Calculated properties

Crystal, Space group, System, Functional, Volume per atom [A^3/atom], measured
VNi2Si2, I4/mmm, -, MACE-MPA-0 (machine-learned potential), 12.4, -
NaBeAs, P4/nmm, -, MACE-MPA-0 (machine-learned potential), 17.5, NaBeAs (P63/mmc): volume = 18.85 Å³/atom (diffraction)
SnGeSi4, P3m1, -, PET-OMat-S (machine-learned potential), 23.3, -
Co3NiB4, Pm, -, PET-OMat-S (machine-learned potential), 7.8, -
InGa5P2As4, Pm, +2.4% biaxial strain in the (001) plane, PBEsol, 23.5, -
Rb2NaPuCl6, P2_1/c, -, r2SCAN+rVV10, 29.8, -
hexagonal BaTiO3, P63/mmc, -, r2SCANh, 13.1, "volume = 13.21 Å³/atom (296 K, diffraction)"
wurtzite GaN, P63mc, -2.4% uniaxial strain along [1-100], SOGGA11, 11.3, unstrained GaN (P63mc): volume = 11.52 Å³/atom (diffraction)
B2 RhIn, -, +0.5% uniaxial deformation along [111], PBEsol, 16.2, unstrained RhIn (Pm-3m): volume = 16.32 Å³/atom (diffraction)
barium zinc fluoride, Cmc2_1, -, LAK, 15.0, "volume = 14.79 Å³/atom (50 K, diffraction)"
(NH4)2HgCl4·H2O, Pbam, -, r2SCAN+rVV10, 12.2, "volume = 12.91 Å³/atom (299 K, diffraction)"
Si2GeAl, Cm, -, HSE06, 16.9, -
Na15CuSi16O16N16, P1, -, r2SCAN, 11.5, -
AgMg2InSe4, Cm, -, r2SCAN, 27.1, -
TaAu5, P4/mmm, -, r2SCAN, 17.5, -
ZnAl2SnO6, P-3m1, -, MACE-MPA-0+D3(BJ) (machine-learned potential), 11.2, -
C12H7ClFN3, P-1, -, r2SCAN+rVV10, 10.4, "volume = 11.15 Å³/atom (293 K, diffraction)"
Tm4Zr3O12, P-1, -, r2SCAN, 12.8, -
ZnGa8Al2, C2/m, -, r2SCAN, 17.7, -
LaPd2Au10, Fmmm, -, r2SCAN, 18.9, -
ordered Sr0.25Ca0.75S, Cmmm, -, BEEF-vdW, 24.9, -
Mn5GaS8, F-43m, -, r2SCAN, 18.9, -
ScAsO3, Pnma, -, HSE06, 11.9, -
TlCrP2S7, C2, -, r2SCAN, 23.8, -